First-principles data

According to r²SCAN, RbAuO2 (Cmcm) has a computed band gap of 1.95 eV.

At the r2SCAN+U+rVV10 level, Ag3MoBr6Cl2 (C2/m) shows a magnetisation of 0.052 T and a spin polarisation at Fermi level of 50 %.

At the LDA level, ZrAuAl (P6_3/mmc, hexagonal) (ε = +3% along [11-20], all other strain components zero) shows a density of states within about 0.2 eV of the Fermi level of 0.882 states/eV per atom.

At the r2SCAN+rVV10 level, C17H16INO2 (P2_1, monoclinic) shows a volume of 10.3 Å³/atom.

At the r2SCAN+rVV10 level, KInSe (Cmcm, orthorhombic) shows a hole mass (along c) of 0.039 m_e, a hole mass (along b) of 1.3 m_e and a hole mass (along a) of 2.8 m_e.

According to HSE06, K2Nb3Cl9 (C2/m, monoclinic) has a computed least direct gap of 1.56 eV and a computed band gap with spin-orbit coupling of 1.52 eV.

At the HSE06 level, Sr2AgN (R3m, rhombohedral) shows a computed band gap of 0.24 eV.

At the r2SCAN+rVV10 level, Im-3m Mo(110)/Ibam SiS2(010) shows a shortest distance across of 2.43 Å and an interface dipole of 0.232 eV.

According to r²SCAN, grossite (CA2) has a bulk modulus of 123 GPa. In experiments on it, the bulk modulus is 123 GPa (single crystal, high-pressure synchrotron single-crystal X-ray diffraction).

At the HSE06 level, Al2In2PAsSb2 (Cm, monoclinic) (-1% strain applied along the [100] axis) shows a computed smallest direct gap of 0.445 eV, an energy relative to the unstrained cell of 0.882 meV/atom and a uniaxial stress, positive in tension of -1.008 GPa.

According to the RPA on formation and cohesion (on r2SCAN's orbitals), Mo5B3 (I4/mcm, tetragonal) has a formation energy by the RPA of -0.36 eV per atom and a cohesive energy by the RPA of 6.42 eV per atom.

At the r²SCAN level, Si19Te8 (R3c) shows an energy above hull of 109 meV/atom, a cohesive energy of 3.91 eV/atom, a density of 4.40 g/cm³ and a formation energy with spin-orbit coupling of 0.050 eV/atom.